Computed values

At the DFT (r2SCAN) level, MgPt8In2 (Immm) shows an interband ε2 (0.5 eV) of 83, an interband ε2 (0.75 eV) of 55, an interband ε2 (1 eV) of 46, an interband ε2 (1.25 eV) of 39, an interband ε2 (1.5 eV) of 30 and an interband ε2 (2 eV) of 22.

At the DFT (r2SCAN) level, the (10-14) face of La2OSeF2 (R-3m) (top layer F, then La) shows an outer atoms move out from slab middle (F) of 0.05 Å.

According to DFT (LDA), ordered CuAlSe0.5S0.5Te (C2) has a hole mass (harmonic mean over directions) of 0.294 m_e and an energy of mixing from CuAlSTe and CuAlSeTe in the I212121 structure of -1.873 meV/atom.

According to r²SCAN+rVV10, hexagonal InN(10-10) deposited on γ-Bi2MoO6(110) has a work of separation of 1.37 J/m², a shortest distance across of 2.17 Å and an interface dipole of -0.0338 eV.

According to r²SCAN+rVV10, ZrGeTe3 (Pnma) has a density of 5.69 g/cm³, an energy above competing phases of 57 meV/atom and a cohesive energy of 4.11 eV/atom.

According to r²SCAN+rVV10, La6InSb2Te3 (C2/m) has a shear modulus of 28.7 GPa, a Young's modulus of 73.4 GPa, a Poisson ratio of 0.28, a density of 6.31 g/cm³, a hydrostatic bulk modulus of 55.3 GPa and a universal anisotropy index of 2.6.

At the r²SCAN+U level, ZnNi2O4 (I41/amd) shows an elastic constant (C11) of 309 GPa, an elastic constant (C12) of 100 GPa, an elastic constant (C13) of 144 GPa, an elastic constant (C33) of 247 GPa, an elastic constant (C44) of 86.8 GPa and an elastic constant (C66) of 37.8 GPa.

According to hybrid DFT (HSE06), Mn3Sn (P63/mmc) has an isotropic shear modulus of 36.6 GPa, an isotropic Young's modulus of 91.9 GPa, an isotropic Poisson's ratio of 0.256, an elastic constant C11 of 110 GPa, an elastic constant C12 of 33.5 GPa and an elastic constant C13 of 42.4 GPa. In the lab, it shows a C13 of 18.1 GPa (hexagonal kagome, antiferromagnetic, single crystal, 300 K, resonant ultrasound spectroscopy).

At the DFT (r2SCAN) level, ScCu2AgGa2 (P-3m1) shows an elastic constant (C11) of 199 GPa, an elastic constant (C12) of 83.4 GPa, an elastic constant (C13) of 73.9 GPa, an elastic constant (C33) of 124 GPa, an elastic constant (C44) of 41.6 GPa and an elastic constant (C14) of 8.9 GPa.

According to DFT (r2SCAN), NaLiSiF6 (P312) has a mean electron mass of 0.62 electron masses.

At the DFT (PBEsol) level, V4Au (Fmmm) (in the Ta4Au lattice) (remark: doubtful: a control may not isolate what it is meant to, or may not be quite as described) shows a density of states within about 0.2 eV of the Fermi level of 1.364 states/eV per atom.

At the r²SCAN + spin-orbit coupling level, palladium selenite (PdSeO3) (C2/m) (remark: The undoped crystal's own electrons and holes change the coefficient by 10 μV/K or more up to 10¹⁸ per cm³ at 600 K and up to 10¹⁹ at 900 K, and the second set's often at heavier doping and lower temperature too. Those values, of which some even have their sign reversed, hang on the gap, and on giving electrons and holes the same relaxation time. r2SCAN usually makes a gap too narrow. HSE06 gives these bands a gap of 2.18 eV) shows a undoped Seebeck coefficient (600 K) of -194 μV/K and a undoped Seebeck coefficient (900 K) of -137 μV/K.